DFT results

r²SCAN run on SrTa2O6 [Pnma], (201) surface, ending in 2 O over SrO2 finished: out-of-plane displacement of outer oxygen atoms (positive away from the slab centre) = 0.01 Å
r²SCAN run on orthorhombic PdPt6Zn5 [Immm, #71] finished: Fermi-level density of states g(EF) in the presence of SOC = 0.34 per eV per atom
r2SCAN with HSE06 band edges run on monoclinic Ag2MgSiSe3S [Cm, #8], Vac_Mg defect, in the growth that favours it most (remark: further charges may be stable) finished: defect formation energy at the valence band maximum (q = +2) = 1.65 eV, defect formation energy at the valence band maximum (q = 0) = 1.43 eV, defect formation energy at the valence band maximum (q = -2) = 2.34 eV
N12 run on monoclinic MgTa2O6 [C2/m, #12] finished: static refractive index n(0) averaged over directions = 1.997 [experiment: MgTa2O6 (P42/mnm): refractive index 2.18 (along c, direct focusing in a polarizing microscope)]
HSE run on rhombohedral Na3LuCl6 [R-3, #148], Cl_i (q = 0) defect, 30-atom cell (remark: doubtful: the cells may differ in a second way, such as a distortion that only some of them made, so their differences needn't come from the stated change) finished: calculated largest Eg near the Fermi energy = 4.090 eV, calculated highest occupied to lowest unoccupied eigenvalue gap = 2.246 eV
r2SCAN+rVV10 run on cubic MnSn15Te16 [Im-3m, #229] finished: bulk modulus K = 39 GPa
GGA-PBEsol run on tetragonal CaSnTe2 [P4/mmm, #123] finished: C33 = 116.2 GPa, C44 = 12.71 GPa, Poisson's ratio (Voigt–Reuss–Hill average) = 0.266, longitudinal sound speed in the polycrystalline material = 3.760 km/s, transverse sound velocity vt of the polycrystalline aggregate = 2.124 km/s, θD from the mean sound velocity = 223.5 K
r²SCAN run on cubic ZnNi5Se8 [F-43m, #216] finished: zinc electric field gradient (Vzz) = 0.00 ×10²¹ V/m²